First-principles data

LaScNi4B4 (space group No. 5) was studied in PBE, where its V/N equals 12 A^3/atom.

PtNiGeSi (space group No. 25) was studied in PET-OMat-S (machine-learned potential), where its V/N equals 14 A^3/atom.

MnFeCoSi (space group F-43m) was studied in r2SCAN+rVV10, where its V/N equals 11 A^3/atom.

full-Heusler LiRh2Si was studied in r2SCAN, where its V/N equals 12 A^3/atom.

Within r2SCAN, Zr2O2SeS (space group No. 99) is found to have a V/N of 14 A^3/atom.

Within r2SCAN, HfCo3B2 (space group No. 191) is found to have a V/N of 10 A^3/atom. In experiments on HfCo3B2 (P6/mmm), the volume is 10.27 Å³/atom (diffraction).

Within PBE, TiMo3 (space group P4/mmm) is found to have a V/N of 16 A^3/atom.

ZnGa2SnAs4 (space group No. 121) was studied in r2SCAN, where its V/N equals 24 A^3/atom.

Sr2Ge (space group Pnma) was studied in PBEsol, where its V/N equals 33 A^3/atom. As measured, Sr2Ge (Pnma) has a volume of 33.67 Å³/atom (diffraction).

Within r2SCAN, CsKTc2N4 (space group No. 82) is found to have a V/N of 19 A^3/atom.

Na3Fe4O7 (space group P1) was studied in r2SCAN+U, where its V/N equals 13 A^3/atom.

Within r2SCAN+rVV10, K2PtCl4 (space group No. 123) is found to have a V/N of 28 A^3/atom. When it is measured, the volume is 29.23 Å³/atom (diffraction).

Within HSE06, Ba2CdWO6 (space group P-3m1) is found to have a V/N of 17 A^3/atom.

Within r2SCAN, BaNiH3 (space group No. 221) is found to have a V/N of 11 A^3/atom.

Within r2SCAN, SnWO4 (space group No. 14) is found to have a V/N of 15 A^3/atom. In the lab, SnWO4 (Pnna) shows a volume of 13.65 Å³/atom (diffraction).

Within PBE, CsTlSe2 (space group No. 15) is found to have a V/N of 42 A^3/atom.

Within r2SCAN+rVV10, SnIF (space group No. 129) is found to have a V/N of 25 A^3/atom.

BaMo2O4 (space group No. 2) was studied in r2SCAN+U, where its V/N equals 16 A^3/atom.

Within r2SCAN, LaAuGeH (space group No. 164) is found to have a V/N of 18 A^3/atom.

Na3BO3 (space group Pmmn) was studied in r2SCAN, where its V/N equals 12 A^3/atom. When Na3BO3 (P21/c) is measured, the volume is 12.18 Å³/atom (diffraction).

Within r2SCAN, zinc-blende HfC (space group No. 216) is found to have a V/N of 16 A^3/atom.

Mg3InS4 (space group No. 123) was studied in r2SCAN+rVV10, where its V/N equals 19 A^3/atom.

FeSi-type PtAl was studied in PBE, where its V/N equals 15 A^3/atom.

Within r2SCAN+U, MgCrF4 (space group No. 9) is found to have a V/N of 12 A^3/atom.

MgAu (space group No. 129) was studied in MACE-MPA-0 (machine-learned potential), where its V/N equals 19 A^3/atom. When MgAu (Pm-3m) is measured, the volume is 17.31 Å³/atom (diffraction).

BaBeS2 (space group No. 122) was studied in r2SCAN, where its V/N equals 22 A^3/atom.

Within HSE06, Zn6SiO8 (space group I-42m) is found to have a V/N of 12 A^3/atom.

rhombohedral YOF (space group R-3m) (at 2.5 GPa) was studied in SevenNet-0 (machine-learned potential), where its V/N equals 13 A^3/atom. As measured, YOF (R-3m) at ambient pressure has a volume of 13.10 Å³/atom (diffraction).

MgTiF6 (space group No. 148) was studied in r2SCAN, where its V/N equals 13 A^3/atom.

K3Ag2Cl5 (space group No. 44) was studied in r2SCAN+rVV10, where its V/N equals 26 A^3/atom.

Within GFN1-xTB (tight binding), rock-salt PbSe (-1.5% biaxial strain in the (111) plane) is found to have a V/N of 26 A^3/atom. As measured, unstrained PbSe (Fm-3m) has a volume of 28.71 Å³/atom (diffraction).

Within PBE, Na3MoO3F3 (space group R3) is found to have a V/N of 14 A^3/atom. As measured, Na3MoO3F3 (R3) has a volume of 13.31 Å³/atom (diffraction).